Laboratory data

Task: give the experimental result for Co2P3H17C4N2O9 (P-1, 74 atoms per cell, 293 K, diffraction).
Answer: unit cell volume 742.9 Å³, or 10.04 Å³ per atom

Q: What unit cell volume has been measured for CeRu2Ge2 (CeAl2Ga2 type, I4/mmm, Z = 2)?
A: 183.9 Å³, or 18.39 Å³ per atom.

Q: What unit cell volume has been measured for Gd4Si3S12 (P21/c, Z = 4, diffraction)?
A: 1743 Å³, or 22.93 Å³ per atom.

Q: What unit cell volume has been measured for Cu2NiSnSe4 (I-4, 16 atoms per cell, powder X-ray diffraction)?
A: 363.9 Å³, or 22.75 Å³ per atom.

Q: What unit cell volume has been measured for ZrCo2 (C15, Fd-3m, Z = 8)?
A: 336.1 Å³, or 14.01 Å³ per atom.

Task: give the experimental result for UTl3 (AuCu3 type, Pm-3m, 4 atoms per cell).
Answer: unit cell volume 103 Å³, or 25.76 Å³ per atom

Q: What unit cell volume has been measured for HCrO2 (R-3m, hexagonal axes, Z = 3, 297 K)?
A: 102.5 Å³, or 8.54 Å³ per atom.

Task: give the experimental result for MgSe (NaCl type, Fm-3m, Z = 4).
Answer: unit cell volume 162 Å³, or 20.25 Å³ per atom

Q: What unit cell volume has been measured for Li4Ge5O12 (P-1, 42 atoms per cell, diffraction)?
A: 415 Å³, or 9.88 Å³ per atom.

Task: give the experimental result for Be12Mo (tetragonal, I4/mmm, Z = 2).
Answer: unit cell volume 225.2 Å³, or 8.66 Å³ per atom

Q: What unit cell volume has been measured for Si3N4 (trigonal, P31c, Z = 4)?
A: 293.3 Å³, or 10.47 Å³ per atom.

Q: What unit cell volume has been measured for Li10N3Br (P-6m2, 14 atoms per cell, powder X-ray diffraction)?
A: 184.1 Å³, or 13.15 Å³ per atom.

Q: What unit cell volume has been measured for U2N3 (cubic, Ia-3, Z = 16)?
A: 1221 Å³, or 15.26 Å³ per atom.

Q: What unit cell volume has been measured for SrMgGe (Pnma, 12 atoms per cell)?
A: 304.1 Å³, or 25.34 Å³ per atom.

Q: What unit cell volume has been measured for LiH (rock-salt, Fm-3m, Z = 4, single crystal, 298 K, 7LiH isotopic composition, x-ray diffraction)?
A: 68.2 Å³, or 8.52 Å³ per atom.

Task: give the experimental result for KCdN3O6 (R3, hexagonal axes, Z = 3, diffraction).
Answer: unit cell volume 455.3 Å³, or 13.80 Å³ per atom

Task: give the experimental result for FeSe (NiAs type, P63/mmc, 4 atoms per cell).
Answer: unit cell volume 68.5 Å³, or 17.13 Å³ per atom

Q: What unit cell volume has been measured for K3Nb3Si2O13 (P-62c, 42 atoms per cell, 293 K, diffraction)?
A: 564.6 Å³, or 13.44 Å³ per atom.

Task: give the experimental result for MnCr2O4 (spinel, Fd-3m, 56 atoms per cell).
Answer: unit cell volume 600.6 Å³, or 10.72 Å³ per atom

Q: What unit cell volume has been measured for C10H7Br3N2O (P-1, 46 atoms per cell, 93 K, diffraction)?
A: 581.4 Å³, or 12.64 Å³ per atom.

Q: What unit cell volume has been measured for CuH5C6SO (P212121, Z = 4, diffraction)?
A: 592.9 Å³, or 10.59 Å³ per atom.

Task: give the experimental result for MoSe2 (2H hexagonal, P63/mmc, 6 atoms per cell, single crystal, single-crystal XRD).
Answer: unit cell volume 121.4 Å³, or 20.24 Å³ per atom

Task: give the experimental result for Ni2MnGa (L2_1 Heusler, Fm-3m, 16 atoms per cell).
Answer: unit cell volume 198.2 Å³, or 12.38 Å³ per atom

Task: give the experimental result for K2AgP (Cmcm, 16 atoms per cell, diffraction).
Answer: unit cell volume 450.3 Å³, or 28.14 Å³ per atom